Computed values

| Compound | Space group | Case | Method | Mean linear thermal expansivity at 300 K [10⁻⁶/K] | Grüneisen parameter at 300 K | Constant-pressure heat capacity (Cp) at 300 K [J/(mol K)] | Entropy (298.15 K) [J/(mol K)] | measured |
|---|---|---|---|---|---|---|---|---|
| tetragonal ordered NaMg0.25Zn0.75As | I-42m | - | PET-OMAD-S (machine-learned potential) | 26.75 | 1.549 | 74.16 | 109.89 | - |
| metallic silver (Ag) | - | - | GGA-PBEsol | 16.68 | 2.446 | 25.31 | 41.20 | linear thermal expansion coefficient = 19.3 10⁻⁶/K (273 to 373 K), Grüneisen parameter = 2.34 (298 K, from compiled expansion), heat capacity = 25.35 J/(mol K) (fcc, 298 K), standard entropy = 42.55 J/(mol K) (native silver, 298 K) |
| tetragonal ordered ZnTe0.5S0.5 | P-4m2 | - | GGA-PBEsol | 7.922 | 0.882 | 47.16 | 71.22 | - |
| cubic ordered Mg0.75Cd0.25Ag | Im-3m | - | GGA-PBEsol | 20.64 | 2.190 | 50.02 | 79.28 | - |
| rocksalt zinc monoxide (ZnO) | Fm-3m | - | GGA-PBEsol | 13.81 | 2.121 | 44.24 | 48.28 | ZnO (Fm-3m): linear thermal expansion coefficient = 15.9 10⁻⁶/K (nanostructure, 298 K, X-ray powder diffraction); ZnO (P63mc): standard entropy = 43.64 J/(mol K) (single crystal, 298.15 K, calorimetry); ZnO (wurtzite, P63mc): Grüneisen parameter = 0.801 (298 K, thermodynamic, from expansion, bulk modulus and heat capacity), heat capacity = 40.2 J/(mol K) (298 K) |
| B2 nickel monoaluminide (NiAl) | - | - | GGA-PBEsol | 11.72 | 1.919 | 45.88 | 51.30 | linear thermal expansion coefficient = 13.5 10⁻⁶/K (polycrystal, 293 to 473 K, push-rod dilatometry), heat capacity = 45.9 J/(mol K) (300 K), standard entropy = 54.1 J/(mol K) (cubic, 298 K) |
| KLiTe | P4/nmm | - | GGA-PBEsol | 28.45 | 1.351 | 72.81 | 113.97 | - |
| rock-salt TaC | Fm-3m | at 2 GPa | PET-OMAD-S (machine-learned potential) | 6.310 | 2.139 | 37.04 | 46.82 | TaC (Fm-3m) at ambient pressure: linear thermal expansion coefficient = 6.3 10⁻⁶/K (mean), heat capacity = 36.8 J/(mol K) (298.15 K), standard entropy = 10.1 cal/(mol K) (298 K) |